Sc₂InN₃ (space group P-3m1, no. 164) (+1% [0001] uniaxial strain, lateral dimensions fixed) was studied in evGW0@PBEsol, where its calculated minimum direct band gap equals 3.400 eV. Within HLE17, In₂Ga₂SSe₃ (space group Pm, no. 6) ((001) biaxial strain, ε = -1%) is found to have a calculated minimum direct band gap of 1.405 eV. Zr3S2Se4 (space group P-3m1) was studied in DD-r2SCANH, where its calculated minimum direct band gap equals 1.578 eV. Hg₂Cd₂Se₃Te (space group Pm, no. 6) (biaxially strained by +1.5% in the (100) plane, cell otherwise fixed) was studied in HSE, where its calculated minimum direct band gap equals 0.276 eV. Rb₄SSe (space group P4/mmm, no. 123) (using the K₄SSe cell parameters) was studied in GW (G0W0 from PBEsol), where its calculated minimum direct band gap equals 3.556 eV. Within HSE, In₂Si₂O₇ (space group C2/m, no. 12) (-1% strain applied along the [001] axis) is found to have a calculated minimum direct band gap of 4.809 eV, an E(ε) − E(0) of 0.587 meV atom⁻¹ and a tension-positive uniaxial stress of -1.563 GPa. tetragonal BaO₂ was studied in HSE, where its calculated minimum direct band gap equals 3.820 eV. Within WC, ScInGaN₃ (space group P3m1, no. 156) (under an applied pressure of 6 GPa) is found to have a calculated minimum direct band gap of 1.946 eV. CaCdOS (space group P6₃mc, no. 186) (using the CaCdOSe cell parameters) was studied in DD-RSH-CAM, where its calculated minimum direct band gap equals 3.429 eV. Rb₂I₂BrCl (space group Cm, no. 8) was studied in B1WC, where its calculated minimum direct band gap equals 3.052 eV. GaAlN₂ (space group Pmc2₁, no. 26) ((001) biaxial strain, ε = -1%) was studied in HSE, where its calculated minimum direct band gap equals 4.508 eV, its E(ε) − E(0) equals 3.428 meV atom⁻¹ and its mean in-plane stress (negative in compression) equals -4.914 GPa. Ga₂SiTe (space group I-42d, no. 122) was studied in r²SCAN, where its calculated minimum direct band gap equals 1.254 eV. Within GGA-PBEsol, cubic GeTe (space group Fm-3m, no. 225) is found to have a calculated minimum direct band gap of 0.196 eV. MgCdZnO₃ (space group Imm2, no. 44) was studied in HISS+SOC, where its calculated minimum direct band gap equals 3.108 eV. A free-standing 2D crystal of Ca₂In₂S₅ (parallel-stacked bilayer with S directly above non-interfacial S) was studied in r2SCAN+D3(BJ), where its calculated minimum direct band gap equals 1.165 eV. Within SCAN+rVV10, SnGeSi₈ (space group Imm2, no. 44) (+2% [001] uniaxial strain, lateral dimensions fixed) is found to have a calculated minimum direct band gap of 0.506 eV. Within HSE, the (100) face of MgZnO₂ (space group Pna2₁, no. 33) (thickness t = 11.3 Å) is found to have a calculated minimum direct band gap of 3.588 eV. In experiments on MgZnO2 (alloy, P63mc), the band gap is 4.5 eV (film). Within DD-RSH-CAM, AlBN₂ (space group R3m, no. 160) is found to have a calculated minimum direct band gap of 6.109 eV. CdGa4Sb4Se (space group R3m) was studied in r2SCANh, where its calculated minimum direct band gap equals 0.833 eV. InGa₃Te₂S₂ (space group P3m1, no. 156) ([1-100], [11-20] shear strain component = +2.25%) was studied in HSE06+D3(BJ), where its calculated minimum direct band gap equals 0.586 eV, its E(ε) − E(0) equals 1.295 meV atom⁻¹ and its shearing stress equals 0.717 GPa. Within MS-B86bl, Ba₄PTe₂Br (space group I4/mmm, no. 139) is found to have a calculated minimum direct band gap of 1.376 eV. Within r²SCAN, KNaBeGeF₆ (space group R3, no. 146) is found to have a calculated minimum direct band gap of 5.381 eV. CaTiP₂O₈ (space group C2/m, no. 12) was studied in mTASK, where its calculated minimum direct band gap equals 3.521 eV. Within HSE, Mg5CdTe6 (space group P31m) is found to have a calculated minimum direct band gap of 2.946 eV. GaAl2P3 (space group P3m1) was studied in HSE06@PBE, where its calculated minimum direct band gap equals 2.979 eV. CdPb₃S₃Se (space group R3m, no. 160) was studied in SCAN0, where its calculated minimum direct band gap equals 1.889 eV. CdPb₄Se₅ (space group I4/mmm, no. 139) ((110) biaxial strain, ε = +1%) was studied in HSE, where its calculated minimum direct band gap equals 1.138 eV, its harmonic average of the effective mass of holes over crystal directions equals 0.222 m_e, its E(ε) − E(0) equals 1.950 meV atom⁻¹ and its mean in-plane stress (negative in compression) equals 1.056 GPa. Within r2SCAN0, RbClF2 (space group C2/m) (on the lattice of CsClF2) is found to have a calculated minimum direct band gap of 6.660 eV. Within DD-RSH-CAM, 4H-SnS₂ (under an applied pressure of 2 GPa) is found to have a calculated minimum direct band gap of 2.499 eV. In experiments on SnS2 (P-3m1) at ambient pressure, the smallest direct gap is 2.88 eV (optical measurement). CTe₂ (space group P4₂/mnm, no. 136) was studied in GLLB-SC, where its calculated minimum direct band gap equals 1.672 eV. Within HSE12s, the (100) face of Mg₂ZnO₃ (space group P4/nmm, no. 129) (thickness t = 9.0 Å) is found to have a calculated minimum direct band gap of 2.780 eV. MgBeZn4S6 (space group Cm) was studied in evGW0@r2SCAN, where its calculated minimum direct band gap equals 4.449 eV.